Calculated properties

Calculations on the CoNi3(010) surface [Pmmm] (top layer CoNi, then 2 Ni) with r²SCAN yield an electron work function of 4.78 eV.
With r²SCAN, we obtain for V6Ni16Si7 [Fm-3m] an average Bader volume per V atom of 11.3 Å³, an average Bader volume per Ni atom of 11.9 Å³ and an average Bader volume per Si atom of 10.6 Å³.
With r²SCAN, we obtain for the Bi–Ge complex (Bi_{Si}–Ge_{Si}) in diamond cubic Si a binding energy (isolated defects minus complex) for Bi_{Si} (q = +1) + Ge_{Si} (q = 0) → (Bi_{Si}-Ge_{Si}) (q = +1) of 0.03 eV.
Calculations on ordered Ba1.5Sr0.5MgSi2O7 [Cm] with r²SCAN yield a NLO coefficient d_powder of 0.18 pm/V, a largest second-harmonic generation d coefficient for all-parallel polarisations of 0.27 pm/V and a Miller's ratio of 0.032 pm/V.
With HSE06, we obtain for Sc2VAsO8 [I-4] an electron band mass of 3.18 mₑ.
Calculations on CaAgTi(PO4)3 [R3c] with r²SCAN shifted to the HSE06 gap yield a refractive index in the long-wavelength limit of 2.30, a high-frequency dielectric constant of 5.31, a refractive index at a wavelength of 589 nm of 5.26, a Δn (long-wavelength limit) of 0.011, a Δn at 589 nm of 0.196 and a lowest photon energy with direct absorption coefficient α_dir ≥ 1 μm⁻¹ of 2.14 eV.
With r²SCAN+rVV10, we obtain for TlInCl4 [I4_1/amd] a Vzz at the Tl nucleus of -1.74 ×10²¹ V/m², an EFG asymmetry parameter η at the Tl site of 0.00, a Vzz at the In nucleus of -2.99 ×10²¹ V/m², an EFG asymmetry parameter η at the In site of 0.00, a magnitude of the In quadrupole coupling constant of 55.8 MHz and a maximum indium nuclear quadrupole resonance (NQR) frequency of 9.30 MHz.
Calculations on Ca3CoRhO6 [P-1] with r²SCAN+U yield a Vzz at the Co nucleus of -3.10 ×10²¹ V/m², an EFG asymmetry parameter η at the Co site of 0.16, a magnitude of the Co quadrupole coupling constant of 31.5 MHz and a maximum cobalt nuclear quadrupole resonance (NQR) frequency of 6.72 MHz.
Calculations on p-type transport in NaZnAs [P4/nmm] with r²SCAN + spin-orbit coupling (remark: The undoped crystal's own electrons and holes change the coefficient by 10 μV/K or more up to 10¹⁸ per cm³ at 900 K, and the second set's often at heavier doping and lower temperature too. Those values hang on the gap, and on giving electrons and holes the same relaxation time. r2SCAN usually makes a gap too narrow) yield a peak thermoelectric power factor per relaxation time at room temperature of 19 ×10¹⁰ W/(m K² s), a peak thermoelectric power factor per relaxation time at 600 K of 54 ×10¹⁰ W/(m K² s) and a peak thermoelectric power factor per relaxation time at 900 K of 85 ×10¹⁰ W/(m K² s).
With MACE-MPA-0 (machine-learned potential), we obtain for SrCaPt3Zn [R3m] ([1-100] axis strained uniaxially by -0.75%) a minimum optical phonon frequency ω_min at the Γ point (imaginary modes negative) of 72.69 cm⁻¹.
Experiment gives AlPO4 (I-4) a volume of 12.94 Å³/atom (diffraction). Calculations on AlPO4 [I-4] with MACE-MPA-0 (machine-learned potential) yield an average volume per atom of 16.4 Å3/atom.
With r²SCAN + spin-orbit coupling, we obtain for holes in Li3Ba2TaN4 [C2/c] a Seebeck coefficient at 900 K and a carrier concentration of 1e+18 cm⁻³ of 825 μV/K, a Seebeck coefficient at 900 K and a carrier concentration of 1e+19 cm⁻³ of 626 μV/K, a Seebeck coefficient at 900 K and a carrier concentration of 1e+20 cm⁻³ of 428 μV/K and a Seebeck coefficient at 900 K and a carrier concentration of 1e+21 cm⁻³ of 229 μV/K.